ScAuCd2Te4 [P-3m1]; r2SCAN; calculated least direct gap: 1.26 eV
Ca2Pt2Ga [C2/c]; r2SCAN; mean absorption of a small sphere in water from 700 to 1350 nm: 5.3 μm² per μm³; mean absorption of a small sphere in water from 400 to 700 nm: 20.8 μm² per μm³
Rb3AuO2 [P42/mnm]; r2SCAN+rVV10; density: 5.47 g/cm³; energy above competing phases: 12 meV/atom; cohesive energy: 3.13 eV/atom
MgZnO2 [R-3m], +1.5% biaxial strain in the (0001) plane; r2SCAN+D3(BJ); energy relative to the unstrained cell: 4.804 meV/atom; mean in-plane stress, positive in tension: 5.518 GPa
face-centered cubic Ir, +3.6% axial strain in the [001] direction; PET-MAD-S 1.6 (machine-learned potential); energy relative to the unstrained cell: 21.52 meV/atom; uniaxial stress, positive in tension: 13.92 GPa
ceria (CeO2) [Fm-3m], pressure: 5 GPa; PBEsol (remark: doubtful); mean electron mass: 2.98 electron masses
Dy4MgO4Cl6 [R-3m], temperature: 300; Boltzmann equation in r2SCAN+rVV10; mean lattice thermal conductivity at 300 K by the Boltzmann equation in r2SCAN: 9.83 W/(m K); mean width of the phonons, as a share of their frequency, in r2SCAN with dispersion forces at 300 K: 1.5 %; share of the lattice thermal conductivity that is tunnelling between modes at 300 K by the Boltzmann equation in r2SCAN: 1 %
FeF3 [Cmmm]; r2SCAN; energy of formation: -2.58 eV per atom [experiment: FeF3 (R-3c): formation enthalpy -1042 kJ/mol (298 K)]
LaYO3 [P3m1]; PET-OMAD-S (machine-learned potential); lowest optical phonon at the zone centre (negative if imaginary): 128.9 cm⁻¹
ZnCu3Sr4 [R3m]; r2SCAN; energy of formation: -0.11 eV per atom
post-perovskite RhCaO3, wavelength: 633, thickness: 10; PBEsol; least plasma energy over polarisations: 0.34 eV; reflectance at 633 nm: 30 %; plasmonic quality −ε1/ε2 at 633 nm: 0.00; lightness L*: 62; redness a*: -1; yellowness b*: 0.00
SrEu2Cl6 [Immm]; r2SCAN (remark: the magnetic order is undecided); largest atomic moment: 6.91 μB; magnetisation: 0.64 T; lead of parallel spins over the best other order: 0.0 meV per magnetic atom
MoCaCsF5 [Pmmm]; r2SCAN+U; net moment: 0.00 μB per atom
SnZr2C MAX phase [P6_3/mmc]; r2SCAN; volume: 18.1 Å³ per atom
NeWS2 [P-6m2]; r2SCAN+D4; net moment: 0.00 μB per atom
HoOCl [P4/nmm]; r2SCAN; density: 7.22 g/cm³; energy above competing phases: 24 meV/atom
TaTiSi2 [R-3m]; LAK; energy of formation: -0.20 eV per atom
CoY4LaI8 [P4/m]; r2SCAN+U+rVV10; net moment: 0.00 μB per atom
Zn2CaSb2 [P-3m1], (0001) biaxial strain, ε = -1%; r2SCAN; strain normal to the (0001) plane: 0.626 %
Al8Mn4Eu [I4/mmm]; r2SCAN; calculated band gap: 0.00 eV
Li3As [P6_3/mmc], with the lattice vectors of Li3P; HSE06@PBE; calculated band gap: 1.02 eV
rocksalt CaO, +0.8% axial strain in the [111] direction; rev-vdW-DF2; volume: 14.1 Å³ per atom [experiment: unstrained CaO (Fm-3m): volume 13.91 Å³/atom (diffraction)]
SiO2 [P6_3/mmc]; PBE; density: 1.55 g/cm³; energy above competing phases: 26 meV/atom; cohesive energy: 6.36 eV/atom [experiment: SiO2 (amorphous, silica glass): cohesive energy 6.42 eV per atom (mean atomisation enthalpy); SiO2 (phase not stated): density 2.6 g/cm³ (298 K)]
AgGaI4 [I-4]; the RPA on the volume (on PBEsol's orbitals); volume by the RPA: 38.56 Å³ per atom